Computed values

Fe2Ba2LiN3 in No. 15 by r2SCAN meta-GGA (remark: without LO-TO splitting) -> top optical phonon 616 cm-1
Ta3P5 in No. 63, +1.5% biaxial strain parallel to (010) by DFT (PBEsol) (remark: doubtful: this method may have relaxed the cell to another structure than the given one; without LO-TO splitting) -> top optical phonon 454 cm-1
CaZr2IrO8 in Cmmm by r2SCAN meta-GGA (remark: without LO-TO splitting) -> top optical phonon 807 cm-1
Suzuki-type MnNa6Cl8 by r²SCAN+U (remark: without LO-TO splitting) -> top optical phonon 227 cm-1; vs measured: highest zone-centre phonon 208 cm⁻¹ (powder, Raman)